{"formula": "zinc-blende GaSb", "sg": "F-43m", "measured": "shear modulus 34.2 GPa (isotropic average of measured elastic constants), Young's modulus 76 GPa (cubic, 298 K), C11 88.3 GPa (zincblende, 300 K), C12 40.27 GPa (zinc blende, 300 K), C44 44.8 GPa (single crystal, 298 K, adiabatic), Poisson's ratio 0.3 (sphalerite)", "xc": "DFT-PBEsol", "Hill shear modulus [GPa]": 30.26, "modulus of elasticity (Hill average) [GPa]": 75.83, "second-order elastic constant C11 [GPa]": 79.79, "second-order elastic constant C12 [GPa]": 36.85, "second-order elastic constant C44 [GPa]": 38.09, "Poisson's ratio from the Hill-averaged bulk and shear moduli": 0.253}
{"formula": "tetragonal Cu2AlPt", "sg": "I-4m2, #119", "xc": "EAM (force field)", "Hill shear modulus [GPa]": 36.36, "modulus of elasticity (Hill average) [GPa]": 99.63, "second-order elastic constant C11 [GPa]": 161.3, "second-order elastic constant C12 [GPa]": 111.0, "second-order elastic constant C13 [GPa]": 117.5, "second-order elastic constant C33 [GPa]": 139.0}
{"formula": "cubic Pb3SnTe4", "sg": "Pm-3m, #221", "xc": "WC", "Hill shear modulus [GPa]": 28.79, "modulus of elasticity (Hill average) [GPa]": 71.94, "highest phonon frequency at q = 0 for the cell used in the calculation [cm⁻¹]": 96.32, "formation energy referenced to the Fm-3m phases of PbTe and SnTe [meV per atom]": 4.195, "Poisson's ratio from the Hill-averaged bulk and shear moduli": 0.249, "polycrystalline longitudinal elastic wave velocity vl [km/s]": 3.326}
{"formula": "rhombohedral MgSiSe3", "sg": "R-3, #148", "xc": "PET-OMAD-S (machine-learned potential)", "Hill shear modulus [GPa]": 31.36, "modulus of elasticity (Hill average) [GPa]": 81.43, "second-order elastic constant C11 [GPa]": 122.0, "second-order elastic constant C12 [GPa]": 52.84, "second-order elastic constant C13 [GPa]": 38.89, "second-order elastic constant C33 [GPa]": 104.4}
{"formula": "trigonal ordered Cd0.5Zn0.5Se", "sg": "P3m1, #156", "xc": "PET-OMAD-S (machine-learned potential)", "Hill shear modulus [GPa]": 19.68, "modulus of elasticity (Hill average) [GPa]": 52.79, "second-order elastic constant C11 [GPa]": 79.94, "second-order elastic constant C12 [GPa]": 43.51, "second-order elastic constant C13 [GPa]": 37.82, "second-order elastic constant C33 [GPa]": 100.9}
{"formula": "half-Heusler NiYSb", "xc": "DFT-PBEsol", "Hill shear modulus [GPa]": 61.91, "modulus of elasticity (Hill average) [GPa]": 154.2, "second-order elastic constant C11 [GPa]": 207.4, "second-order elastic constant C12 [GPa]": 47.79, "second-order elastic constant C44 [GPa]": 52.20}
{"formula": "fcc Ag", "measured": "shear modulus 28 GPa (approximate), Young's modulus 78 GPa, C11 120 GPa (fcc, single crystal, 298 K), C12 90.7 GPa (single crystal), C44 46 GPa (single crystal, 300 K)", "xc": "PET-OMAD-S (machine-learned potential)", "Hill shear modulus [GPa]": 40.62, "modulus of elasticity (Hill average) [GPa]": 108.8, "second-order elastic constant C11 [GPa]": 148.2, "second-order elastic constant C12 [GPa]": 94.59, "second-order elastic constant C44 [GPa]": 53.70, "highest phonon frequency at q = 0 for the cell used in the calculation [cm⁻¹]": 174.1}
{"formula": "tetragonal ordered Si0.5Ge0.25Sn0.25", "sg": "P-4m2, #115", "case": "(001) in-plane biaxial strain of +2%", "xc": "DFT-PBEsol", "Hill shear modulus [GPa]": 42.60, "modulus of elasticity (Hill average) [GPa]": 103.9, "second-order elastic constant C11 [GPa]": 118.9, "second-order elastic constant C12 [GPa]": 23.10, "second-order elastic constant C13 [GPa]": 43.18, "second-order elastic constant C33 [GPa]": 98.47}
{"formula": "cubic Mo2NbW", "sg": "Fm-3m, #225", "xc": "DFT (r2SCAN)", "Hill shear modulus [GPa]": 114.6, "modulus of elasticity (Hill average) [GPa]": 299.9, "second-order elastic constant C11 [GPa]": 470.5, "second-order elastic constant C12 [GPa]": 155.1, "second-order elastic constant C44 [GPa]": 92.39, "orientationally averaged unscreened plasma frequency [eV]": 7.611}
{"formula": "cubic ordered Al0.75In0.25P", "sg": "P-43m, #215", "xc": "DFT-PBEsol", "Hill shear modulus [GPa]": 41.54, "modulus of elasticity (Hill average) [GPa]": 106.5, "highest phonon frequency at q = 0 for the cell used in the calculation [cm⁻¹]": 423.1, "formation energy referenced to the F-43m phases of InP and AlP [meV per atom]": 8.553, "Poisson's ratio from the Hill-averaged bulk and shear moduli": 0.282, "calculated Vickers hardness (empirical relation) [GPa]": 6.273}
{"formula": "CuAu-ordered In0.5Ga0.5P", "sg": "P-4m2, #115", "xc": "DFT-PBEsol", "Hill shear modulus [GPa]": 40.45, "modulus of elasticity (Hill average) [GPa]": 102.8, "second-order elastic constant C11 [GPa]": 135.8, "second-order elastic constant C12 [GPa]": 30.21, "second-order elastic constant C13 [GPa]": 56.46}
{"formula": "trigonal ordered Cd0.5Hg0.5Te", "sg": "P3m1, #156", "xc": "r²SCAN+D3(BJ)", "Hill shear modulus [GPa]": 13.45, "modulus of elasticity (Hill average) [GPa]": 36.47, "second-order elastic constant C11 [GPa]": 61.37, "second-order elastic constant C12 [GPa]": 36.05, "second-order elastic constant C13 [GPa]": 28.01}
{"formula": "orthorhombic CdSe", "sg": "Cmc21, #36", "measured": "CdSe (P63mc): shear modulus 15.29 GPa (polycrystal, 295 K, from pulse-echo speeds of sound), Young's modulus 50 GPa, Poisson's ratio 0.37, longitudinal speed of sound 3.86 km/s (single crystal, 300 K, piezoelectrically active mode), transverse speed of sound 1.59 km/s, Debye temperature 180 K", "xc": "DFT-PBEsol", "Hill shear modulus [GPa]": 14.95, "modulus of elasticity (Hill average) [GPa]": 40.95, "Poisson's ratio from the Hill-averaged bulk and shear moduli": 0.369, "polycrystalline longitudinal elastic wave velocity vl [km/s]": 3.583, "polycrystalline transverse sound velocity [km/s]": 1.631, "elastic Debye temperature θD [K]": 179.7}
{"formula": "trigonal HgCdSeTe", "sg": "P3m1, #156", "xc": "Stillinger-Weber (force field)", "Hill shear modulus [GPa]": 19.50, "modulus of elasticity (Hill average) [GPa]": 51.34, "second-order elastic constant C11 [GPa]": 74.45, "second-order elastic constant C12 [GPa]": 35.43, "second-order elastic constant C13 [GPa]": 30.77, "second-order elastic constant C33 [GPa]": 77.16}
{"formula": "cubic ordered LaAs0.75P0.25", "sg": "Pm-3m, #221", "xc": "DFT-PBEsol", "Hill shear modulus [GPa]": 42.86, "modulus of elasticity (Hill average) [GPa]": 107.6, "highest phonon frequency at q = 0 for the cell used in the calculation [cm⁻¹]": 179.2, "formation energy referenced to the Fm-3m phases of LaP and LaAs [meV per atom]": 5.615, "Poisson's ratio from the Hill-averaged bulk and shear moduli": 0.255, "polycrystalline longitudinal elastic wave velocity vl [km/s]": 4.658}
{"formula": "beta-PbF2", "case": "at 15 GPa", "measured": "PbF2 (cubic, Fm-3m) at ambient pressure: C11 88.8 GPa (single crystal, 300 K), C12 47.2 GPa (single crystal, 300 K); PbF2 (fluorite, Fm-3m) at ambient pressure: C44 24.54 GPa (single crystal); PbF2 (β, Fm-3m) at ambient pressure: shear modulus 22.7 GPa, Young's modulus 60.6 GPa", "xc": "DFT-PBEsol", "Hill shear modulus [GPa]": 19.90, "modulus of elasticity (Hill average) [GPa]": 57.04, "second-order elastic constant C11 [GPa]": 171.5, "second-order elastic constant C12 [GPa]": 128.6, "second-order elastic constant C44 [GPa]": 18.93}
{"formula": "ScInGaN3", "sg": "P3m1", "xc": "PET-MAD-S 1.6 (machine-learned potential)", "Hill shear modulus [GPa]": 103.0, "modulus of elasticity (Hill average) [GPa]": 266.7, "second-order elastic constant C11 [GPa]": 389.0, "second-order elastic constant C12 [GPa]": 157.6, "second-order elastic constant C13 [GPa]": 106.7, "second-order elastic constant C33 [GPa]": 425.8}
{"formula": "cubic K3Sb", "sg": "Fm-3m, #225", "xc": "DFT-PBEsol", "Hill shear modulus [GPa]": 7.90, "modulus of elasticity (Hill average) [GPa]": 20.22, "second-order elastic constant C11 [GPa]": 18.63, "second-order elastic constant C12 [GPa]": 13.67, "second-order elastic constant C44 [GPa]": 16.26}
{"formula": "rhombohedral SnGeSSe", "sg": "R3m, #160", "case": "(0001) in-plane biaxial strain of -1.5%", "xc": "DFT-PBEsol", "Hill shear modulus [GPa]": 32.22, "modulus of elasticity (Hill average) [GPa]": 79.56, "second-order elastic constant C11 [GPa]": 107.3, "second-order elastic constant C12 [GPa]": 26.20, "second-order elastic constant C13 [GPa]": 35.19, "second-order elastic constant C33 [GPa]": 57.47}
{"formula": "NaH", "sg": "Fm-3m", "case": "at 6 GPa", "xc": "PET-OMAD-S (machine-learned potential)", "Hill shear modulus [GPa]": 23.11, "modulus of elasticity (Hill average) [GPa]": 58.22, "second-order elastic constant C11 [GPa]": 89.50, "second-order elastic constant C12 [GPa]": 15.72, "second-order elastic constant C44 [GPa]": 16.75, "Poisson's ratio from the Hill-averaged bulk and shear moduli": 0.259}
{"formula": "tetragonal ZnBeS2", "sg": "P-4m2, #115", "xc": "DFT-PBEsol", "Hill shear modulus [GPa]": 46.63, "modulus of elasticity (Hill average) [GPa]": 118.8, "highest phonon frequency at q = 0 for the cell used in the calculation [cm⁻¹]": 565.7, "formation energy referenced to the F-43m phases of ZnS and BeS [meV per atom]": 29.45, "Poisson's ratio from the Hill-averaged bulk and shear moduli": 0.274, "polycrystalline longitudinal elastic wave velocity vl [km/s]": 6.573}
{"formula": "epsilon-TiH2", "sg": "I4/mmm", "xc": "PET-MAD-S 1.6 (machine-learned potential)", "remark": "doubtful: it relaxed to a cell whose proportions differ from the given one's by over 8%", "Hill shear modulus [GPa]": 24.87, "modulus of elasticity (Hill average) [GPa]": 69.64, "second-order elastic constant C11 [GPa]": 156.6, "second-order elastic constant C12 [GPa]": 82.95, "second-order elastic constant C13 [GPa]": 107.8, "second-order elastic constant C33 [GPa]": 137.1}
{"formula": "cubic Rh3Ir", "sg": "Pm-3m, #221", "xc": "PET-OMAD-S (machine-learned potential)", "Hill shear modulus [GPa]": 196.1, "modulus of elasticity (Hill average) [GPa]": 482.3, "highest phonon frequency at q = 0 for the cell used in the calculation [cm⁻¹]": 222.6, "mixing enthalpy (reference states: Ir and Rh, both in space group Fm-3m) [meV per atom]": -7.959, "Poisson's ratio from the Hill-averaged bulk and shear moduli": 0.230, "polycrystalline longitudinal elastic wave velocity vl [km/s]": 6.051}
{"formula": "cubic ordered Mg0.75Cd0.25O", "sg": "Pm-3m, #221", "xc": "PET-OMAD-S (machine-learned potential)", "Hill shear modulus [GPa]": 88.65, "modulus of elasticity (Hill average) [GPa]": 222.9, "highest phonon frequency at q = 0 for the cell used in the calculation [cm⁻¹]": 558.6, "formation energy referenced to the Fm-3m phases of CdO and MgO [meV per atom]": 116.6, "Poisson's ratio from the Hill-averaged bulk and shear moduli": 0.257, "polycrystalline longitudinal elastic wave velocity vl [km/s]": 7.463}